{"formula": "MgZnTe2", "sg": "I-42d", "xc": "HISS", "theoretical E_g^dir [eV]": 3.143}
{"formula": "Ti2AlC MAX phase", "sg": "P6_3/mmc", "xc": "r²SCAN", "Ti 3d projected DOS at the Fermi level (states/eV per Ti atom)": 0.51, "Al 3p projected DOS at the Fermi level (states/eV per Al atom)": 0.12, "C 2p projected DOS at the Fermi level (states/eV per C atom)": 0.024}
{"formula": "MnPd4In", "sg": "P2_1/m", "xc": "r²SCAN", "ρ [g/cc]": 10.50, "ΔE vs. competing phases [meV per atom]": 21, "atomization energy per atom [eV atom⁻¹]": 4.17, "DOS at the Fermi level [per eV per atom]": 0.38}
{"formula": "Ba2AgSi3", "sg": "Fddd", "case": "holes", "xc": "r2SCAN+SOC", "remark": "The undoped crystal's own electrons and holes change the coefficient by 10 μV/K or more up to 10¹⁹ per cm³ at 300 K, up to 10²⁰ at 600 K and up to 10²¹ at 900 K, and the second set's often at heavier doping and lower temperature too. Those values, of which some even have their sign reversed, hang on the gap, and on giving electrons and holes the same relaxation time. r2SCAN usually makes a gap too narrow", "maximum power factor divided by relaxation time at 300 K [×10¹⁰ W/(m K² s)]": 13, "maximum power factor divided by relaxation time at 600 K [×10¹⁰ W/(m K² s)]": 15}
{"formula": "TiAg2Al", "sg": "Fm-3m", "xc": "PBEsol", "electronic density of states near the Fermi level (within about 0.2 eV) [states/eV per atom]": 0.562, "mean magnitude of the group velocity on the Fermi surface [10⁵ m/s]": 4.020, "polycrystalline shear modulus in the Voigt-Reuss-Hill approximation [GPa]": 32.48, "Young's modulus (Voigt–Reuss–Hill average) [GPa]": 89.94, "elastic constant C11 [GPa]": 137.6, "elastic constant C12 [GPa]": 125.8}
{"formula": "Ga2CrVO6", "sg": "R3", "xc": "r2SCAN+U", "V 3d electron count per atom (filled states)": 3.1, "centre of gravity of the occupied V 3d states with respect to the top of the valence band [eV]": -2.19, "O 2p electron count per atom (filled states)": 5.0, "centre of gravity of the occupied O 2p states with respect to the top of the valence band [eV]": -4.21}
{"formula": "olivine-type Ca2GeO4(100) covered by hexagonal ZnO(10-10)", "xc": "r2SCAN+rVV10", "ideal work of separation [J/m²]": 1.62, "d_min (film–substrate) [Å]": 2.02, "interface dipole potential [eV]": 2.11}
{"formula": "Cu2ZnSnSeS3", "sg": "P1", "case": "Se monovacancy, in the growth that favours it most", "xc": "r2SCAN with HSE06 band edges", "remark": "further charges may be stable", "E_f(q = 0, E_F = E_VBM) [eV]": 1.11}
{"formula": "CrAg5", "sg": "Cmmm", "xc": "PBEsol", "electronic density of states near the Fermi level (within about 0.2 eV) [states/eV per atom]": 0.360, "spin polarisation in the vicinity of the Fermi level [%]": -9.75, "highest spin moment of any atom [μ_B]": 3.471}
{"formula": "C22H16AgN2O8S8", "sg": "P-1", "xc": "r2SCAN+rVV10", "ε″ (interband, 3 eV)": 0.87, "ε″ (interband, 5 eV)": 1.4}
{"formula": "In3GeO6", "sg": "Cmc21", "xc": "r2SCAN+SOC", "remark": "The undoped crystal's own electrons and holes change the coefficient by 10 μV/K or more up to 10²¹ per cm³ at 300 K, up to 10²¹ at 600 K and up to 10²¹ at 900 K, and the second set's often at heavier doping and lower temperature too. Those values, of which some even have their sign reversed, hang on the overlap, and on giving electrons and holes the same relaxation time. r2SCAN can close a real gap. HSE06 gives these bands no gap", "intrinsic a-axis thermopower at 300 K [μV/K]": 0, "intrinsic a-axis thermopower at 600 K [μV/K]": 0, "intrinsic a-axis thermopower at 900 K [μV/K]": 1, "intrinsic S_bb(300 K) [μV/K]": 1, "intrinsic S_bb(600 K) [μV/K]": 1, "intrinsic S_bb(900 K) [μV/K]": 0}
{"formula": "CaAg2O4", "sg": "I4_1/a", "case": "Ag-on-Ca antisite", "xc": "HSE06", "(+2/+1) thermodynamic transition level above the valence band edge [eV]": 0.16, "(+2/+1) thermodynamic transition level below the conduction band edge [eV]": 2.32, "(+1/0) thermodynamic transition level above the valence band edge [eV]": 0.76, "(+1/0) thermodynamic transition level below the conduction band edge [eV]": 1.72, "(0/−1) thermodynamic transition level above the valence band edge [eV]": 1.88, "(0/−1) thermodynamic transition level below the conduction band edge [eV]": 0.60}
{"formula": "CrVO3", "sg": "R3c", "xc": "r2SCAN+U", "ΔE_hull [meV per atom]": 8, "ρ [g/cc]": 5.05}
{"formula": "orthorhombic Ca2Ge", "case": "(100) surface, Ca-terminated, with Ca beneath, from the bulk band edges", "xc": "HSE06", "surface ionisation energy [eV]": 2.46}
{"formula": "hexagonal TaB2", "case": "-1.5% biaxial strain in the (10-10) plane", "xc": "MACE-MPA-0 (machine-learned potential)", "volume [Å³ per atom]": 9.0, "experiment": "unstrained TaB2 (P6/mmm): volume 8.81 Å³/atom (diffraction)"}
{"formula": "HfTe5", "sg": "Cmcm", "xc": "rev-vdW-DF2", "magnetization M [μB per atom]": 0.00}
{"formula": "SrSc2Pd3", "sg": "P4/mmm", "xc": "r²SCAN", "elastic tensor component C11 [GPa]": 117, "elastic tensor component C12 [GPa]": 69.1, "elastic tensor component C13 [GPa]": 56.7, "elastic tensor component C33 [GPa]": 135, "elastic tensor component C44 [GPa]": 26.2, "elastic tensor component C66 [GPa]": 34.1}
{"formula": "NiSi", "sg": "Pmmn", "case": "+2.25% shear strain between [001] and [010]", "xc": "MS-B86bl", "electronic density of states near the Fermi level (within about 0.2 eV) [states/eV per atom]": 0.267, "mean magnitude of the group velocity on the Fermi surface [10⁵ m/s]": 5.905, "energy relative to the unstrained structure [meV per atom]": 2.339, "τ_shear [GPa]": 2.954}
{"formula": "LaOs2", "sg": "P6_3/mmc", "xc": "HSE06", "formation energy per atom [eV atom⁻¹]": 0.00}
{"formula": "Ag2Au3Zn2", "sg": "C2/m", "xc": "r²SCAN", "volume [Å³ per atom]": 16.5}
{"formula": "AgZn2AlSe4", "sg": "I-42m", "xc": "r2SCAN+rVV10", "ρ [g/cc]": 5.17, "ΔE vs. competing phases [meV per atom]": 10, "atomization energy per atom [eV atom⁻¹]": 3.40}
{"formula": "ScPd4Au5", "sg": "P-1", "case": "(001) surface, 6.1 Å film", "xc": "PBEsol", "surface formation energy [J/m²]": 1.51}
{"formula": "FeIr3", "sg": "P6_3/mmc", "xc": "r²SCAN", "magnetization M [μB per atom]": 0.00}
{"formula": "Li2MgCl4", "sg": "Cmmm", "xc": "r²SCAN", "a [Å]": 7.238, "lattice parameter b [Å]": 10.29, "lattice constant c [Å]": 3.615}